{"formula": "FrNd(SO4)2", "sg": "P-3, No. 147", "xc": "r2SCAN", "remark": "4f levels left out", "energy above the ground-state hull [meV atom⁻¹]": 2, "ρ_calc [g/cm^3]": 4.01, "formation energy per atom including spin-orbit coupling [eV/atom]": -2.210}
{"formula": "cubic RuSi(100) grown on tetragonal PtS(001)", "xc": "r²SCAN+rVV10 with HSE06 band edges", "hole barrier from the film into the substrate [eV]": 0.47, "electron barrier from the substrate into the film [eV]": -0.40}
{"formula": "Cu3MgV4O14", "sg": "P1, No. 1", "xc": "r²SCAN+U", "ρ_calc [g/cm^3]": 3.63, "formation energy with respect to competing phases [meV atom⁻¹]": 3}
{"formula": "delta-NbN", "xc": "PBEsol", "second-order elastic constant C33 [GPa]": 741, "second-order elastic constant C44 [GPa]": 79.5, "second-order elastic constant C66 [GPa]": 79.5, "experimental value": "C44 117 GPa (295 K, neutron scattering)"}